a learned potential, quasi-harmonic to first order, on a structure that the potential relaxed and DFT didn't predicts that tetragonal LuB2C2 (P4/mbm, #127) has an orientationally averaged coefficient of linear thermal expansion α at 300 K from a machine-learned interatomic potential of 6.0 ×10⁻⁶ K⁻¹, a linear thermal expansivity α averaged over 300–1000 K with a machine-learned force field of 7.5 ×10⁻⁶ K⁻¹, an average Grüneisen parameter at 300 K from a machine-learning potential of 1.25, a thermal pressure coefficient at 300 K from a machine-learning potential of 3.05 MPa/K, a MLIP-predicted coefficient of thermal expansion α_a at 300 K of 1.7 ×10⁻⁶ K⁻¹ and a linear thermal expansion coefficient along the b axis at 300 K from a machine-learned potential of 1.7 ×10⁻⁶ K⁻¹.
r2SCAN+U gives cubic thallium palladium chromium fluoride (TlPdCrF6) (F-43m, #216) a maximum atomic magnetic moment μ_max of 2.48 Bohr magnetons, a spontaneous magnetization of 0.42 T and an energy change from FM to the most stable non-FM ordering of 21 meV per magnetic atom.
optB88-vdW gives L12 Pt3Sn (under 3 GPa pressure) a volume of 16.9 Å3/atom. In the lab, Pt3Sn (Pm-3m) at ambient pressure shows a volume of 16.00 Å³/atom (diffraction).
derived from perturbation theory for the dielectric response (r2SCAN) gives demicheleite-(I) (bismuth sulfoiodide) a largest principal refractive index of 3.28 and a ⟨Z*⟩(Bi) of 4.39 e.
HSE06@PBE gives tetragonal lithium cyanamide (Li2CN2) (I4/mmm, #139) (+1% strain applied along the [001] axis) a theoretical min. direct gap of 4.852 eV.
PBEsol predicts that B3N2As (I-4m2) has an effective mass of electrons of 0.27 m₀.
r2SCAN predicts that orthorhombic barium nickel germanide (BaNi2Ge2) (Pnma, #62) has a net magnetization of 0.00 μ_B/atom.
PBEsol with the coupling to phonons gives tetragonal zirconium telluride (Zr2Te) (P4/nmm, #129) an electronic specific heat coefficient γ of 2.29 mJ/(mol K²).